Calculations on Sn₂InTe₄ (I-42d, tetragonal) with r²SCAN+rVV10 yield a volume of 34 Å³/atom.
With r²SCAN+SOC, we obtain for InLuY₂Mg₂ (P-3m1, trigonal) (+0.75% biaxial strain parallel to (0001)) a volume of 27 Å³/atom.
Calculations on InAg₃Sr₄ (Pmm2, orthorhombic) with r²SCAN yield a volume of 33 Å³/atom.
Calculations on AlIn₅Mg₄ (P4/m, tetragonal) with r²SCAN yield a volume of 23 Å³/atom.
With r²SCAN, we obtain for Ga₃NiZr₄ (Pmm2, orthorhombic) a volume of 19 Å³/atom.
With SevenNet-l3i5 (machine-learned potential), we obtain for BaMg2LaCo (P4/mmm) a volume of 30 Å³/atom.
Calculations on CaZr2N3 (P-3m1) with r²SCAN yield a volume of 13 Å³/atom.
With rSCAN, we obtain for MgZnW2O8 (P2) a volume of 11 Å³/atom.
Calculations on NiCs₂H₆ (Fm-3m, cubic) with r²SCAN yield a volume of 19 Å³/atom.
With r²SCAN, we obtain for ZnAgPdBa (R3m, rhombohedral) a volume of 25 Å³/atom.
Calculations on InNiCu₂ (P4/mmm, tetragonal) with HSE06 yield a volume of 14 Å³/atom.
With r²SCAN, we obtain for MgO (uniaxial strain ∥ [111]: +1%) a volume of 9 Å³/atom. Measurements on unstrained MgO (Fm-3m) find a volume of 9.35 Å³/atom (300 K, diffraction).